DFT results

crystal  symmetry  system  functional  result  measured
In4AlP5  #119  -  r2SCAN  hole effective mass mh* harmonically averaged over directions 0.222 m_0; VRH shear modulus G 37.45 GPa; VRH Young's modulus 95.80 GPa; elastic constant C11 130.8 GPa; elastic constant C12 30.66 GPa  -
Y2Mo3O12  Pba2  -  HSE06  atomic volume 16.9 A^3/atom  volume = 16.54 Å³/atom (293 K, diffraction)
SrIn2Sn2  #166  -  r2SCAN  atomic volume 30.0 A^3/atom  -
Sr2O(CN2)  R-3m  at 300 K  r2SCAN  3rd-order/2nd-order force ratio in percent for thermal displacements with classical statistics 17; four-phonon scattering as a percentage of all scattering of heat-carrying phonons 22; tunnelling contribution as a percentage of thermal conductivity 9  -
orthorhombic SrRuO3(010)/cubic Al(100) stack  -  -  r2SCAN+rVV10  work of separation 4.06 J/m2; d_min (film–substrate) 1.77 angstrom; contact potential difference Φ(SrRuO3) − Φ(Al) 0.558 eV  -
Tl2CdUBr8  #10  -  r2SCAN+U  CBM effective mass 11.00 m_0  -
Ag2(PF6)F2  #164  -  r2SCAN  Ag-4d N(EF) per eV per Ag atom 0.29; P-3p N(EF) per eV per P atom 0.001; F-2p N(EF) per eV per F atom 0.029  -
CaYCuAg  #216  -  r2SCAN  DOS at the Fermi level 0.76 per eV per atom  -